## orthorhombic zinc germanium dinitride
PBE+D3(BJ) results
CBM effective mass: 0.17 mₑ

## Re₃Tc (#194)
DFT-r2SCAN results
formation energy from the elements: 0.0 eV atom⁻¹

## Lu₂Ni₁₅Zn₂ (#166)
DFT-r2SCAN results
mass density: 9.71 g/cc
energy above the lowest-energy combination of other phases: 27 meV per atom
E_coh: 4.50 eV atom⁻¹
electronic DOS g(E_F): 0.83 per eV per atom

## LiLuO₂ (#166)
DFT-HSE06 results
calculated VBM–CBM gap: 6.1 eV

## BaSbF5 (Pbcm)
DFT-r2SCAN results
mean atomic volume: 18 A^3/atom
experimental value: volume = 17.44 Å³/atom (diffraction)

## Zn2STe (P3m1), -2% biaxial strain in the (0001) plane
DFT-PBE results
ΔE vs. the undeformed cell: 7.731 meV per atom
⟨σ_∥⟩ (tension positive): -2.352 GPa

## HgMn₂O₄ (#141)
r2SCAN+U results
largest local moment: 3.36 μ_B
saturation magnetisation μ_0M_s: 0.00 T

## PtS (platinous sulfide) (#131)
PET-OMAD-S (machine-learned potential) results
mean atomic volume: 18 A^3/atom
experimental value: volume = 18.36 Å³/atom (diffraction)

## Rb2AgRhI6 (I4/m), no spin
r2SCAN+rVV10 results
mass density: 5.34 g/cc
E_coh: 2.78 eV atom⁻¹

## Mn₄Os (#87)
DFT-r2SCAN results
mass density: 9.82 g/cc
E_coh: 4.27 eV atom⁻¹
electronic DOS g(E_F): 0.57 per eV per atom

## Cs₂Bi₂MnS₅ (#62)
r2SCAN+rVV10 results
mean atomic volume: 30 A^3/atom

## PdSe₂ (palladium diselenide) (#205), neutral vacancy on the Se sublattice (V_Se), 24-site supercell
optB88-vdW results
electronic density of states near the Fermi level (within about 0.4 eV): 0.580 states/eV per atom

## MgAgAl (Pnma)
DFT-r2SCAN results
mean atomic volume: 18 A^3/atom

## ScAlN2 (P3m1), +2.4% biaxial strain in the (0001) plane
DFT-HSE06 results
calculated VBM–CBM gap: 4.0 eV

## K₂CuP (#63)
r2SCAN+rVV10 results
mass density: 2.82 g/cc
energy above the lowest-energy combination of other phases: -30 meV per atom
E_coh: 2.81 eV atom⁻¹

## LaBi₂ (#64)
rev-vdW-DF2 results
remark: doubtful
electronic density of states near the Fermi level (within about 0.4 eV): 0.464 states/eV per atom